First-principles data

A vacant germanium site (VGe) in ordered GeTe₀.₇₅Se₀.₂₅ [R3m] (Wyckoff 9b, (x, y, z) = (0.16, 0.84, 0.33)) was studied in HSE06, where its acceptor level (0/-1) above Ev equals 0.00 eV, its acceptor level (0/-1) below Ec equals 0.48 eV, its double acceptor level (-1/-2) above Ev equals 0.00 eV and its double acceptor level (-1/-2) below Ec equals 0.48 eV. FeAsO4 [P-1] was studied in HSE06, where its size of the largest magnetic moment inside any iron atomic sphere equals 3.93 μB and its size of the largest magnetic moment inside any oxygen atomic sphere equals 0.12 μB. When FeAsO4 (P21/c) is measured, the ordered moment is 4.01 μB (for Fe, 4.2 K, time-of-flight neutron powder diffraction). TiNb₃C₂As₂ [P3m1] was studied in r2SCAN, where its formation energy per atom equals -0.84 eV/atom. a (310)-oriented CsCl-type CdO surface was studied in r2SCAN, where its specific surface energy equals 0.65 J/m2. In experiments on CdO (Fm-3m), the mean surface energy is 0.5 J/m² (rough surface enthalpy from heat of dissolution of powder, heat of solution calorimetry). Within r2SCAN with independent particles and HSE06's gap, where absorption reaches 1 per μm, Bi₂O₂Se [I4/mmm] (r2SCAN-optimized structure) (remark: by direct transitions alone, 1.05 eV above the indirect gap) is found to have a computed opt. band gap of 2.15 eV. ScNi₂Ga intermetallic [P6₃/mmc] was studied in r2SCAN, where its ħω_p equals 4.85 eV, its Fermi velocity vF (rms) equals 4.19 ×10⁵ m/s, its resistivity–mean free path product (ρλ) equals 9.42 ×10⁻¹⁶ Ω m², its smallest principal plasma frequency equals 3.98 eV, its largest principal value of ωp equals 5.24 eV and its ρλ along the most favorable axis equals 8.18 ×10⁻¹⁶ Ω m². the lanthanum manganese oxide La₂MnO₅ [P2₁/c] was studied in r2SCAN+U, where its elastic constant C46 equals -8.1 GPa. Within rMS-RPBEl, LaAg2Al3 [P6/mmm] is found to have a cell volume per atom of 19.9 A^3/atom. Within r2SCAN+rVV10, C₆H₆NNaO₃S [P2₁/c] is found to have a Vzz at the Na nucleus of -0.81 ×10²¹ V/m², an electric field gradient asymmetry η at the sodium nucleus of 0.58, a size of the Na NMR quadrupolar coupling CQ of 2.03 MHz, a highest ν_NQR(Na) of 1.07 MHz, a Vzz at the N nucleus of -8.05 ×10²¹ V/m² and an electric field gradient asymmetry η at the nitrogen nucleus of 0.34. RhZn₄ intermetallic [I4/m] was studied in r2SCAN, where its ρ(300 K) for 8 nm × 8 nm wire (r2SCAN, SOC-corrected where applicable) equals 26.8 μΩ cm, its Drude relaxation time at 300 K (r2SCAN, with any spin-orbit correction) equals 8.5 fs, its electron-phonon resistivity at 77 K in the Ziman approximation equals 3.15 μΩ cm, its ħω_p (r2SCAN, incl. any SOC correction) equals 5.97 eV, its phonon-limited TCR at 300 K (r2SCAN, including any SOC correction) equals 0.348 % per K and its resistivity anisotropy ρ_max/ρ_min (r2SCAN, with any spin-orbit correction) equals 1.01. La2GeSi [Pmc21] was studied in MACE-MPA-0 (machine-learned potential) (remark: without LO-TO splitting), where its top zone-centre optical mode equals 214 cm-1. Within r2SCAN+rVV10, La8GaBi5 [I-4] is found to have a distance between the nearest lanthanum and gallium atoms of 3.10 Å and a distance between the nearest lanthanum and bismuth atoms of 3.25 Å. Within r2SCAN, La₃Ni₄Zn₄ intermetallic [Immm] is found to have a G of 14.0 GPa, a Young's modulus E of 39.6 GPa, a Poisson ratio (ν) of 0.42, a ρ of 7.51 g/cc, a bulk modulus B of 79.6 GPa and a universal elastic anisotropy index of 16. AgGeO₃ [Pmma] was studied in r2SCAN+rVV10, where its magnetic moment per atom equals 0.00 μB/atom. Ca₂PtIn₈ intermetallic [P4/mmm] was studied in r2SCAN, where its D(EF) with spin-orbit interaction equals 0.34 per eV per atom. RbYBe2Br8 [R-3] was studied in r2SCAN+rVV10, where its energy above hull (E_hull) equals 33 meV atom⁻¹, its E_coh equals 3.67 eV/atom and its ρ equals 3.98 g/cc. Ba2ScMoO6 [I4/mmm] was studied in r2SCAN+U, where its energy above hull (E_hull) equals 0.0 meV atom⁻¹ and its ρ equals 6.17 g/cc. La₂Ni₂In intermetallic [P4/mbm] was studied in r2SCAN, where its bare conduction-electron plasma energy Ep equals 3.61 eV, its minimum unscreened plasma energy over polarizations equals 3.35 eV, its lowest bulk plasmon energy equals 12.28 eV, its localised surface plasmon Q factor (−ε1/ε2) for 633 nm light equals 0.14, its total solar absorptance of an opaque surface equals 39 % and its visible light transmission (VLT) through a 10 nm film equals 24 %. Within r2SCAN+D3(BJ)+SOC, the zinc telluride ZnTe [F-43m] (biaxially strained by -1% in the (001) plane) is found to have an energy relative to the unstrained structure of 1.237 meV atom⁻¹ and a ⟨σ∥⟩ (tension positive) of -0.714 GPa. Within r2SCAN+rVV10, a-Hf₀.₇₃Lu₀.₁₆Al₀.₁₁O₀.₇₄₆N₀.₇₄₆ (remark: a learned potential made the glass) is found to have an average Born effective charge of Al of 2.75 e, an average Born effective charge of Hf of 4.78 e, an average Born effective charge of Lu of 3.76 e, an average Born effective charge of N of -3.22 e and an average Born effective charge of O of -2.65 e. Cs₂MgI₂Br₂ [I4/mmm] was studied in HSE06, where its computed band gap Eg equals 3.97 eV. CaPdF4 [I-4m2] was studied in r2SCAN, where its computed band gap Eg equals 2.15 eV. AlInSi₂S₆ [Cm] was studied in r2SCAN+D3(BJ), where its lowest zone-center optical phonon frequency (negative if imaginary) equals 64.51 cm-1. Mg₄PdAu₅ intermetallic [C2/m] was studied in r2SCAN, where its ρ × λ (worst axis) equals 14.9 ×10⁻¹⁶ Ω m². Y2SiTe [I41/amd] (on the lattice of Y2SiSe) was studied in SCAN+rVV10, where its electronic density of states near the Fermi level (within about 0.2 eV) equals 0.161 states/eV per atom. Within LDA, Ca₂SnPbAsP [P4mm] ((1+1) SL) is found to have a cell volume per atom of 25.5 A^3/atom. The 119Sn Mössbauer effect in Sn₂ClF₃ [P2₁3] was studied in r2SCAN, where its ⟨δ⟩ relative to CaSnO₃ or SnO₂ equals 3.61 mm/s. C₁₅H₁₀ClN₃O₅ [P-1] was studied in r2SCAN+rVV10, where its energy above hull (E_hull) equals 408 meV atom⁻¹, its E_coh equals 5.11 eV/atom and its ρ equals 1.69 g/cc. the lead manganese protactinium oxide PbMnPaO₆ [C2] was studied in r2SCAN, where its hole mass mh at 12 degrees from [10−1] equals 4.0 m_0, its mh* along b equals 9.1 m_0 and its hole mass mh at 5 degrees from [101] equals 25 m_0. Within r2SCAN, the sodium calcium niobium sulfide Na₃Ca₂NbS₆ [C2/m] is found to have an energy above hull (E_hull) of 29 meV atom⁻¹, an E_coh of 4.30 eV/atom and a ρ of 2.78 g/cc. Conduction-band electrons in scandium iridium oxide Sc₃IrO₆ [R-3] was studied in HSE06 with spin–orbit coupling, where its maximum power factor per unit relaxation time (PF/τ) at 300 K equals 16 ×10¹⁰ W/(m K² s), its maximum power factor per unit relaxation time (PF/τ) at 600 K equals 18 ×10¹⁰ W/(m K² s) and its maximum power factor per unit relaxation time (PF/τ) at 900 K equals 18 ×10¹⁰ W/(m K² s). K(110) on a Sr-terminated SrZrO₃(101) (orthorhombic perovskite type) substrate was studied in r2SCAN+rVV10 with HSE06 band edges, where its electron Schottky barrier equals 1.24 eV.